DFT results

compound, space group, method, result, measured
CeOsSi3, I4mm, DFT (r2SCAN), E_above_hull 0.0 meV per atom; cohesive energy Ec 5.90 eV atom⁻¹; density of states at the Fermi level 0.62 per eV per atom; Sommerfeld constant without mass enhancement 7.30 mJ/(mol K²); crystallographic density Dx 7.77 g/cm³; energy of formation including the spin-orbit interaction -0.671 eV atom⁻¹, -
CaZrPt, P4/nmm, DFT (r2SCAN), E_above_hull 17 meV per atom; cohesive energy Ec 5.30 eV atom⁻¹; density of states at the Fermi level 0.74 per eV per atom; Sommerfeld constant without mass enhancement 5.19 mJ/(mol K²); crystallographic density Dx 7.05 g/cm³; energy of formation including the spin-orbit interaction -0.817 eV atom⁻¹, -
V11Co, Immm, DFT (r2SCAN), E_above_hull 7 meV per atom; cohesive energy Ec 4.72 eV atom⁻¹; density of states at the Fermi level 1.11 per eV per atom; Sommerfeld constant without mass enhancement 31.3 mJ/(mol K²); crystallographic density Dx 6.64 g/cm³, -
YRh3SiB, P-6m2, DFT (r2SCAN), E_above_hull 81 meV per atom; cohesive energy Ec 6.09 eV atom⁻¹; density of states at the Fermi level 0.29 per eV per atom; Sommerfeld constant without mass enhancement 4.14 mJ/(mol K²); crystallographic density Dx 8.28 g/cm³, -
Ca2Pt5Ga4, Fmmm, DFT (r2SCAN), E_above_hull 38 meV per atom; cohesive energy Ec 4.90 eV atom⁻¹; density of states at the Fermi level 0.28 per eV per atom; Sommerfeld constant without mass enhancement 7.2 mJ/(mol K²); crystallographic density Dx 10.71 g/cm³; energy of formation including the spin-orbit interaction -0.880 eV atom⁻¹, -
CuSeF, P2/m, DFT (r2SCAN), E_above_hull 91 meV per atom; cohesive energy Ec 3.33 eV atom⁻¹; density of states at the Fermi level 0.41 per eV per atom; Sommerfeld constant without mass enhancement 2.91 mJ/(mol K²); crystallographic density Dx 5.78 g/cm³, -
PdAu3Zn6, P21/m, DFT (r2SCAN), E_above_hull 29 meV per atom; cohesive energy Ec 2.58 eV atom⁻¹; density of states at the Fermi level 0.26 per eV per atom; Sommerfeld constant without mass enhancement 6.0 mJ/(mol K²); crystallographic density Dx 12.04 g/cm³; energy of formation including the spin-orbit interaction -0.269 eV atom⁻¹, -
Pt5AuZn4, P4/mmm, DFT (r2SCAN), E_above_hull 12 meV per atom; cohesive energy Ec 4.27 eV atom⁻¹; density of states at the Fermi level 0.26 per eV per atom; Sommerfeld constant without mass enhancement 6.2 mJ/(mol K²); crystallographic density Dx 16.33 g/cm³; energy of formation including the spin-orbit interaction -0.473 eV atom⁻¹, -
Gd6CoTe2, P-62m, r2SCAN+rVV10, E_above_hull 19 meV per atom; cohesive energy Ec 4.71 eV atom⁻¹; density of states at the Fermi level 0.80 per eV per atom; Sommerfeld constant without mass enhancement 17.10 mJ/(mol K²); crystallographic density Dx 8.61 g/cm³; energy of formation including the spin-orbit interaction -0.741 eV atom⁻¹, -
Co2Ni8Rh, C2/m, DFT (r2SCAN), E_above_hull 11 meV per atom; cohesive energy Ec 4.74 eV atom⁻¹; density of states at the Fermi level 0.94 per eV per atom; Sommerfeld constant without mass enhancement 24.3 mJ/(mol K²); crystallographic density Dx 9.55 g/cm³, -
La2Rh3ZnSn4, P-4m2, DFT (r2SCAN), E_above_hull 45 meV per atom; cohesive energy Ec 4.60 eV atom⁻¹; density of states at the Fermi level 0.58 per eV per atom; Sommerfeld constant without mass enhancement 13.7 mJ/(mol K²); crystallographic density Dx 8.43 g/cm³; energy of formation including the spin-orbit interaction -0.729 eV atom⁻¹, -
Ta2Ru3Al, P4/mmm, DFT (r2SCAN), E_above_hull 91 meV per atom; cohesive energy Ec 7.01 eV atom⁻¹; density of states at the Fermi level 0.59 per eV per atom; Sommerfeld constant without mass enhancement 8.28 mJ/(mol K²); crystallographic density Dx 12.82 g/cm³; energy of formation including the spin-orbit interaction -0.613 eV atom⁻¹, -
La2CuAg, Amm2, DFT (r2SCAN), E_above_hull 33 meV per atom; cohesive energy Ec 3.84 eV atom⁻¹; density of states at the Fermi level 0.84 per eV per atom; Sommerfeld constant without mass enhancement 7.88 mJ/(mol K²); crystallographic density Dx 6.90 g/cm³, -
Y3Hf3CoTe2, P-62m, DFT (r2SCAN), E_above_hull 117 meV per atom; cohesive energy Ec 5.20 eV atom⁻¹; density of states at the Fermi level 0.78 per eV per atom; Sommerfeld constant without mass enhancement 16.56 mJ/(mol K²); crystallographic density Dx 8.68 g/cm³; energy of formation including the spin-orbit interaction -0.668 eV atom⁻¹, -
NiPt, I41/amd, DFT (r2SCAN), E_above_hull 39 meV per atom; cohesive energy Ec 5.26 eV atom⁻¹; density of states at the Fermi level 1.05 per eV per atom; Sommerfeld constant without mass enhancement 4.94 mJ/(mol K²); crystallographic density Dx 16.03 g/cm³; energy of formation including the spin-orbit interaction -0.088 eV atom⁻¹, "NiPt (P4/mmm): formation enthalpy -19 kJ/mol (298 K, calorimetry); Pt0.5Ni0.5 (alloy, disordered fcc, Fm-3m): Sommerfeld coefficient 12.81 mJ/(mol K²) (polycrystal, disordered, low-temperature specific heat)"
K2Zn2BiAs, P-6m2, r2SCAN+rVV10, E_above_hull 53 meV per atom; cohesive energy Ec 2.23 eV atom⁻¹; density of states at the Fermi level 0.04 per eV per atom; Sommerfeld constant without mass enhancement 0.60 mJ/(mol K²); crystallographic density Dx 4.66 g/cm³; energy of formation including the spin-orbit interaction -0.418 eV atom⁻¹, -
Y2Pt5Ga, I4mm, DFT (r2SCAN), E_above_hull 106 meV per atom; cohesive energy Ec 5.95 eV atom⁻¹; density of states at the Fermi level 0.28 per eV per atom; Sommerfeld constant without mass enhancement 5.36 mJ/(mol K²); crystallographic density Dx 14.19 g/cm³; energy of formation including the spin-orbit interaction -0.977 eV atom⁻¹, -
6H-perovskite Ba3LaIr2O9, -, DFT (r2SCAN), E_above_hull 0.0 meV per atom; cohesive energy Ec 5.63 eV atom⁻¹; density of states at the Fermi level 0.29 per eV per atom; Sommerfeld constant without mass enhancement 10.3 mJ/(mol K²); crystallographic density Dx 7.76 g/cm³; energy of formation including the spin-orbit interaction -2.319 eV atom⁻¹, -
YAu2Si, Pnma, DFT (r2SCAN), E_above_hull 0.0 meV per atom; cohesive energy Ec 4.66 eV atom⁻¹; density of states at the Fermi level 0.30 per eV per atom; Sommerfeld constant without mass enhancement 2.84 mJ/(mol K²); crystallographic density Dx 11.15 g/cm³; energy of formation including the spin-orbit interaction -0.783 eV atom⁻¹, -
TiW2Rh9, P4/mmm, DFT (r2SCAN), E_above_hull 5 meV per atom; cohesive energy Ec 6.21 eV atom⁻¹; density of states at the Fermi level 0.49 per eV per atom; Sommerfeld constant without mass enhancement 13.8 mJ/(mol K²); crystallographic density Dx 13.22 g/cm³; energy of formation including the spin-orbit interaction -0.406 eV atom⁻¹, -
Pd2AuTe3, P-3m1, DFT (r2SCAN), E_above_hull 66 meV per atom; cohesive energy Ec 3.30 eV atom⁻¹; density of states at the Fermi level 0.37 per eV per atom; Sommerfeld constant without mass enhancement 5.16 mJ/(mol K²); crystallographic density Dx 9.28 g/cm³; energy of formation including the spin-orbit interaction -0.212 eV atom⁻¹, -
Sc2Pd3Cu3, Pmmm, DFT (r2SCAN), E_above_hull 90 meV per atom; cohesive energy Ec 4.52 eV atom⁻¹; density of states at the Fermi level 0.56 per eV per atom; Sommerfeld constant without mass enhancement 10.56 mJ/(mol K²); crystallographic density Dx 8.39 g/cm³, -
Zr4IrCu, P4/mmm, DFT (r2SCAN), E_above_hull 68 meV per atom; cohesive energy Ec 6.01 eV atom⁻¹; density of states at the Fermi level 0.62 per eV per atom; Sommerfeld constant without mass enhancement 8.76 mJ/(mol K²); crystallographic density Dx 8.82 g/cm³; energy of formation including the spin-orbit interaction -0.375 eV atom⁻¹, -
V2Cr8Fe, C2/m, DFT (r2SCAN), E_above_hull 97 meV per atom; cohesive energy Ec 3.74 eV atom⁻¹; density of states at the Fermi level 0.47 per eV per atom; Sommerfeld constant without mass enhancement 12.2 mJ/(mol K²); crystallographic density Dx 6.75 g/cm³, -